Simulation summary

Cs6OCl4 [R-3c, No. 167]
functional: r2SCAN+rVV10
hole mass (in the ab plane): 28 m_e
hole mass (along c): 24 m_e

trigonal GeO2(10-10)/orthorhombic InGaN2(010) [wurtzite (10-10)] interface
functional: r2SCAN+rVV10
shortest distance across: 1.82 Å

Cu3Sn [P63/mmc, No. 194]
functional: DFT-r2SCAN
resistivity at 300 K (a): 7.5 μΩ cm
resistivity at 300 K (c): 6.4 μΩ cm
observed: Cu3Sn (Cmcm): resistivity = 8.93 μΩ cm (polycrystal, 295 K, van der Pauw); Cu3Sn (phase not stated): resistivity = 8.93 μΩ cm (298 K)

kagome-staircase Ni3V2O8
functional: r2SCAN+U
rms displacement along one axis at 298 K (Ni): 0.067 Å
rms displacement along one axis at 298 K (V): 0.060 Å
rms displacement along one axis at 298 K (O): 0.078 Å

CeRu4P12 [Im-3], (100) surface, ending in CeP4 over 4 P
functional: DFT-r2SCAN
work function: 4.52 eV

ScCl3 [R-3]
functional: r2SCAN+rVV10
volume: 25.6 Å³/atom
observed: volume = 26.11 Å³/atom (293 K, diffraction)

ScAlN2 [R3m, No. 160], +3% biaxial strain in the (0001) plane, other dimensions held
functional: DFT-r2SCAN
remark: without LO-TO splitting
highest zone-center phonon frequency: 666 cm-1

Ba2SnGe [Amm2, No. 38]
functional: DFT-r2SCAN
absorption of a small sphere in water (400 to 700 nm): 12 μm²/μm³
absorption of a small sphere in water (700 to 1350 nm): 4.5 μm²/μm³

NaInSbH [P63mc]
functional: DFT-PBEsol
formation energy: -0.17 eV/atom

melt-quenched amorphous aluminum silicon hafnium oxide (Al0.52Si0.35Hf0.13O1.74)
functional: r2SCAN+rVV10
remark: a learned potential made the glass; this method failed its lab check; its conductivities tend to be low
Allen-Feldman thermal conductivity at 300 K: 0.957 W/(m K)
thermal diffusivity at 300 K: 0.444 mm²/s

CoNi6Sn [P-6m2]
functional: DFT-r2SCAN
magnetisation: 0.63 T
spin polarisation at Fermi level: -67 %

rutile FeF2 [P42/mnm, No. 136]
functional: revPBE
elastic constant C33: 130 GPa
elastic constant C44: 30.1 GPa
elastic constant C66: 62.3 GPa
observed: C33 = 184 GPa (1.5 K)

Tl2Ba2AgO6 [C2/m, No. 12]
functional: DFT-r2SCAN
unscreened plasma energy of free electrons: 2.49 eV
least unscreened plasma energy over polarisations: 0.22 eV
lowest plasmon: 1.44 eV
interband onset: 0.57 eV
width of clear window above plasmon: 1.04 eV
sunlight absorbed by an opaque piece: 73 %

Ca2AlRuO6 [C2/m, No. 12]
functional: DFT-HSE06
calculated least direct gap: 2.54 eV

CsK2Ag3Sb2 [R-3m, No. 166], on the lattice of RbK2Ag3Sb2
functional: DFT-PBEsol
remark: doubtful
static dielectric constant: 13.2

CaAu2 [Imma, No. 74]
functional: DFT-r2SCAN
field gradient Vzz (Ca): -0.36 ×10²¹ V/m²
field gradient's asymmetry (Ca): 0.66
quadrupole coupling size (Ca): 0.353 MHz
highest NQR line (Ca): 0.072 MHz